* In7PAs4Sb2 in R3m: GFN1-xTB (tight binding) cell volume per atom 29.6 Å³ per atom
* Y$_2$ScCu$_4$Ge$_2$Si$_2$ in Immm: r²SCAN cell volume per atom 16.5 Å³ per atom
* ordered Ti$_{0.5}$Hf$_{0.5}$N in R-3m: r²SCAN cell volume per atom 10.6 Å³ per atom
* Zn$_2$GaSbN$_4$ in Pna2$_1$: r2SCAN+rVV10 cell volume per atom 12.3 Å³ per atom
* La2Ti2O7 in P21: GGA-PBEsol cell volume per atom 12.5 Å³ per atom; vs observed: volume 12.65 Å³/atom (diffraction)
* NaLiV$_2$Mo$_2$O$_{12}$ in P1: r2SCAN+rVV10 cell volume per atom 11.5 Å³ per atom
* ordered MgSe$_{0.6}$S$_{0.4}$ in P6$_3$/mmc: r2SCAN+rVV10 cell volume per atom 19.2 Å³ per atom
* Al$_6$As$_4$O$_{15}$ in P-1: r²SCAN cell volume per atom 12.9 Å³ per atom
* BeMgCd$_2$Te$_4$ in P-42m: GGA-PBEsol cell volume per atom 30.5 Å³ per atom
* FeCoPt$_2$ in P4/mmm: PET-OMat-S (machine-learned potential) cell volume per atom 13.7 Å³ per atom
* Cs$_3$Cd$_2$MnBr$_9$ in P-3m1: r2SCAN+U+rVV10 cell volume per atom 32.4 Å³ per atom
* SrLa$_2$C$_6$ in P2$_1$: r²SCAN cell volume per atom 16.8 Å³ per atom
* Nb$_3$Mo$_2$Rh in P4/mmm: PET-OMAD-S (machine-learned potential) cell volume per atom 16.1 Å³ per atom
* EuCu$_2$Si$_2$ in I4/mmm, at 8 GPa: PET-OMat-S (machine-learned potential) cell volume per atom 15.5 Å³ per atom
* ScMn$_{0.5}$Ru$_{1.5}$ in P6$_3$/mmc, configurationally random alloy: r²SCAN cell volume per atom 16.1 Å³ per atom
* Ra$_2$SrPaO$_6$ in C2/m: r²SCAN cell volume per atom 18.4 Å³ per atom
* Re$_2$CoOs in Cmcm: r²SCAN cell volume per atom 13.3 Å³ per atom
* In5NP3As in Imm2: GFN1-xTB (tight binding) cell volume per atom 24.7 Å³ per atom
* ordered NaBr$_{0.75}$I$_{0.25}$ in I-42m: r²SCAN cell volume per atom 37.1 Å³ per atom
* Hf$_2$ZrPd$_4$Sb$_4$ in Pm: r²SCAN cell volume per atom 20.8 Å³ per atom
* Nb3CAs in Cmcm: N12 cell volume per atom 14.2 Å³ per atom
* SrPd3B in I4mm: r²SCAN cell volume per atom 16.6 Å³ per atom
* bixbyite-type samarium oxide: r²SCAN cell volume per atom 16.3 Å³ per atom; vs observed: volume 16.25 Å³/atom (diffraction)
* ErOF in R-3m: HSE cell volume per atom 13.0 Å³ per atom